Simulation summary

Task: estimate the DFT-HSE06 result for Sn2PbSe2S in Fmm2.
Answer: calculated band gap 0.27 eV

Task: estimate the DFT-HSE06 result for CuZn5SiO8 in Immm.
Answer: calculated band gap 2.85 eV

Task: estimate the r²SCAN+U result for LiFeGe2O6 in C2/c.
Answer: calculated band gap 2.90 eV

Q: What does DFT-HSE06 give for Tl2SeBr4Cl2 in I4/mmm?
A: The calculated band gap is 2.39 eV.

Q: What does DFT-r2SCAN give for MgY3N in Pmmm?
A: The calculated band gap is 0.00 eV.

Q: What does DFT-HSE06 give for CuPt-ordered In2AsSb?
A: The calculated band gap is 0.00 eV.
In experiments on InAs0.50Sb0.50 (alloy, zinc blende, F-43m), the band gap is 0.11 eV (film, 5 K, magneto-infrared transmission).

Task: estimate the DFT-HSE06 result for Cs2CdSe2O6 in R-3m.
Answer: calculated band gap 5.20 eV

Q: What does DFT-r2SCAN give for Zn2ScLa in P4/mmm?
A: The calculated band gap is 0.00 eV.